Simulation summary

NiAl₂Se₄ (space group R-3m) was studied in r²SCAN+rVV10, where its electron density-of-states effective mass equals 5.1 m0, its Nc at 300 K equals 2.9e+20 cm^-3, its energy separation to the next conduction band of the same spin equals 0.00 eV, its hole mass equals 3.2 m0, its valence band DOS mass equals 6.7 m0 and its Nv at 300 K equals 4.3e+20 cm^-3.
Ag3Au2Zn9 (space group C2/m) was studied in r2SCAN, where its lightness in the CIE L*a*b* color space equals 87, its CIE a* equals 2, its colour coordinate b* equals 0.00 and its CIELAB chroma C* equals 2.
Within r2SCAN, beta-potassium silanide (space group Pnma) is found to have an atomic volume of 15.8 Å3/atom. In experiments on KSiH3 (Pnma), the volume is 16.26 Å³/atom (diffraction).
Within r²SCAN+rVV10, AgNiTe₄ (space group P2/m) is found to have a volume-normalized absorption cross section of a small nanosphere in water (400–700 nm) of 18 μm²/μm³ and a volume-normalized absorption cross section of a small nanosphere in water (700–1350 nm) of 3.1 μm²/μm³.
Within r²SCAN+rVV10, the (102) surface plane of Cd₂SbI (space group I-42d) is found to have a specific surface energy of 0.36 J m-2.
ZrTe (space group Fm-3m) was studied in LDA, where its atomic volume equals 23.7 Å3/atom. Measurements on ZrTe (P-6m2) find a volume of 23.68 Å³/atom (diffraction).
C₂₄H₂₂N₂O₂₂V₂ (space group P-1) was studied in r²SCAN+rVV10, where its mean Bader atomic volume of nitrogen equals 11.4 Å3, its mean Bader atomic volume of hydrogen equals 3.5 Å3, its mean Bader atomic volume of vanadium equals 7.9 Å3, its mean Bader atomic volume of carbon equals 8.3 Å3 and its mean Bader atomic volume of oxygen equals 16.3 Å3.
an a-Al₀.₈Si₀.₂O₀.₃₆N₀.₈₃/GaN stack was studied in r²SCAN with hybrid band edges (remark: a learned potential made the glass), where its hole tunneling barrier equals -0.397 eV.
The (010) surface plane of ThP₂O₇ (thorium pyrophosphate) (space group Pca2₁) was studied in r2SCAN, where its VBM depth below vacuum equals 7.85 eV.
Within r2SCAN, Y₃Ge₆N₁₁ (space group P4bm) (remark: signs depend on the cell's orientation) is found to have a nonlinear optical coefficient d33 of -6.01 pm/V and a nonlinear optical coefficient d31 of 4.50 pm/V.
Within r2SCAN, BiAmO₃ (space group C2/m) is found to have an Am 5f PDOS per atom integrated over occupied states of 6.2, an occupied Am 5f band center relative to the valence band maximum of -0.96 eV, an O 2p PDOS per atom integrated over occupied states of 4.9 and an occupied O 2p band center relative to the valence band maximum of -4.21 eV.
Within HSE06, BaZrSi₃O₉ (barium zirconium silicate) (space group P-6c2) is found to have a computed Eg (direct) of 6.59 eV and a computed band gap including spin-orbit coupling of 6.51 eV.